DFT results

crystal & space group & case & method & remark & result & lab value \\
\hline
C6H4Cl2MnN2 & P2_1/c, #14 & - & r²SCAN+rVV10 & - & electric field gradient (EFG) Vzz at manganese nuclei -1.63 ×10²¹ V/m²; quadrupole asymmetry parameter for manganese 0.58; Mn quadrupolar coupling constant CQ (absolute value) 13.0 MHz; Mn NQR frequency ν_NQR (highest line) 3.69 MHz & - \\
C14 Cr2Ti & - & - & optB86b-vdW & - & net spin moment 0.00 μB per atom & - \\
C8H6BrN3S & P21/c & - & r²SCAN+rVV10 & - & mean Bader effective charge QB of C 0.19 e; mean Bader effective charge QB of H 0.21 e; mean Bader effective charge QB of N -0.97 e; mean Bader effective charge QB of S 0.24 e; mean Bader effective charge QB of Br -0.10 e & - \\
BiHf2As & P6_3/mmc, #194 & - & DFT (r2SCAN) & - & ε2^inter(0.5 eV) 57; ε2^inter(0.75 eV) 42; ε2^inter(1 eV) 33; ε2^inter(1.25 eV) 28; ε2^inter(1.5 eV) 21; ε2^inter(2 eV) 14 & - \\
AmOCl & P4/nmm, #129 & - & hybrid DFT (HSE06) & - & high-frequency relative permittivity 4.42; refractive index n 2.10; birefringence Δn 0.102; normal-incidence reflectance below the band gap 0.126; electronic polarizability 6.96 Å³ per formula unit & - \\
CuAg2O4 & P2_1/c, #14 & - & hybrid DFT (HSE06) & - & calculated band gap 1.79 eV & - \\
InRu4Hf5 & P4/mmm, #123 & - & DFT (r2SCAN) & - & occupation n_5p per In atom 2.4; occupied In 5p band center relative to the Fermi level -2.95 eV & - \\
Bi4InSe7 & P-3m1, #164 & - & HSE12s & - & DOS near EF (about ±0.4 eV) 0.231 states/eV per atom & - \\
ZrHfO4 & P-1, #2 & - & hybrid DFT (HSE06) & - & calculated lowest direct bandgap 5.44 eV; calculated Eg^SOC 5.38 eV; calculated smallest same-k valence-to-conduction gap with SOC 5.44 eV & - \\
In5RhPr & P4/mmm, #123 & - & DFT (r2SCAN) & - & Re εr at 633 nm wavelength 0.64; imaginary part of the dielectric constant at a wavelength of 633 nm 26 & - \\
RhBi4Te & C2/c & - & r²SCAN+rVV10 & - & mean atomic volume 29.1 Å^3/atom & - \\
LaSeS & P2_1/c, #14 & - & DFT (r2SCAN) & - & elastic modulus c11 146 GPa; elastic modulus c12 45.4 GPa; elastic modulus c13 37.2 GPa; elastic modulus c22 111 GPa; elastic modulus c23 46.0 GPa; elastic modulus c33 121 GPa & - \\
Tl3Mg2MnCl9 & P-3m1 & - & r²SCAN+U+rVV10 & - & electron effective mass 0.43 m_e & - \\
amorphous Nb65La18Bi12Si5 oxide & - & - & DFT (r2SCAN) & a learned potential made the glass & static dielectric constant 22.474 & - \\
C20H28Ag2N4O10S2 & P-1, #2 & - & r²SCAN+rVV10 & - & ΔE_hull 299 meV per atom; E_coh 4.51 eV/atom; density 2.02 g/cm3 & - \\
NaAlH3BP2O10 & C2/c & - & DFT (r2SCAN) & - & mean Bader effective charge QB of Na 0.91 e; mean Bader effective charge QB of Al 2.62 e; mean Bader effective charge QB of H 0.65 e; mean Bader effective charge QB of B 2.46 e; mean Bader effective charge QB of P 3.90 e; mean Bader effective charge QB of O -1.57 e & - \\
VTiN (001) & P4/nmm, #129 & slab: large & RPBE & - & RPBE adsorption energy of H 0.33 eV; RPBE adsorption energy of S 0.27 eV; RPBE adsorption energy difference E_ads(H) − E_ads(S) 0.05 eV & - \\
Bi2Se3 & P2_1/m, #11 & - & r²SCAN+rVV10 & - & calculated band gap 1.12 eV & Bi2Se3 (rhombohedral tetradymite, R-3m): band gap = 0.22 eV (10 K, luminescence) \\
CsHS3 & P2_1, #4 & - & r²SCAN with spin–orbit coupling & - & Eg (r2SCAN+SOC) 2.00 eV & - \\
PtCoBa2N & P4/mmm, #123 & - & DFT (r2SCAN) & - & Co quadrupolar coupling constant CQ (absolute value) 20.8 MHz; Co NQR frequency ν_NQR (highest line) 4.45 MHz; electric field gradient (EFG) Vzz at nitrogen nuclei -2.30 ×10²¹ V/m²; quadrupole asymmetry parameter for nitrogen 0.02; N quadrupolar coupling constant CQ (absolute value) 1.13 MHz; N NQR frequency ν_NQR (highest line) 0.855 MHz & - \\
cubic InP(110) with an orthorhombic MgB4(101) overlayer, fit 3 & - & - & r²SCAN+rVV10 & - & work of separation 1.57 J/m²; closest atomic contact across the interface 1.95 angstrom; interface dipole (ID) -1.46 eV & - \\
CaRb2H4 & I4/mmm, #139 & holes & r²SCAN with spin–orbit coupling & - & thermopower at 600 K for a doping level of 1e+18 cm⁻³ 778 μV/K; thermopower at 600 K for a doping level of 1e+19 cm⁻³ 579 μV/K; thermopower at 600 K for a doping level of 1e+20 cm⁻³ 381 μV/K; thermopower at 600 K for a doping level of 1e+21 cm⁻³ 184 μV/K & - \\
Ga3Ir4ScY2 & P-4m2, #115 & - & DFT (r2SCAN) & - & R at λ = 450 nm 51 %; R at λ = 550 nm 48 %; R at λ = 633 nm 50 %; R at λ = 650 nm 50 % & - \\
ZnCd3Te4 & P-43m, #215 & Li substitutional on Zn & DD-RSH-CAM & - & acceptor level (0/-) above Ev 0.08 eV; acceptor level (0/-) below Ec 2.04 eV & - \\
CuNiRuTa & Pmmm, #47 & (001)-plane biaxial strain: -2.4%, cell clamped out of plane & hybrid DFT (HSE06) & - & calculated band gap 0.00 eV & - \\
CaBaF & P4/nmm, #129 & - & r²SCAN+rVV10 & - & Ca quadrupolar coupling constant CQ (absolute value) 1.38 MHz; Ca NQR frequency ν_NQR (highest line) 0.297 MHz; electric field gradient (EFG) Vzz at fluorine nuclei 0.29 ×10²¹ V/m²; quadrupole asymmetry parameter for fluorine 0.00 & - \\
ferroelectric LiNbO3 & R3c & (11-20) surface, ending in half a plane of O over half a plane of O and O & DFT (r2SCAN) & - & energy of filled surface states above the top of the valence band 0.21 eV; average surface stress (fxx + fyy)/2 (positive in tension) 1.6 N/m & - \\
BaSrPt2Ga2 & P-3m1 & (11-20) surface, 6.5 Å film & DFT (PBEsol) & - & DOS near EF (about ±0.2 eV) 0.542 states/eV per atom & - \\
Ge2SeS & Pmc21 & electrons & r²SCAN with spin–orbit coupling & - & thermopower at 900 K for a doping level of 1e+18 cm⁻³ -695 μV/K; thermopower at 900 K for a doping level of 1e+19 cm⁻³ -504 μV/K; thermopower at 900 K for a doping level of 1e+20 cm⁻³ -309 μV/K; thermopower at 900 K for a doping level of 1e+21 cm⁻³ -132 μV/K & - \\
C2N2Te2 & P2_12_12_1, #19 & - & HSE06+D3(BJ) & - & calculated band gap 2.83 eV & - \\
Al3CuLa4O12 & Im-3m, #229 & - & DFT (r2SCAN) & - & paramagnetic Curie–Weiss temperature -8.0 K & - \\
BaRbP & P6_3/mmc, #194 & - & GAM & - & lowest zone-center optical phonon frequency (negative if imaginary) -27.26 1/cm & - \\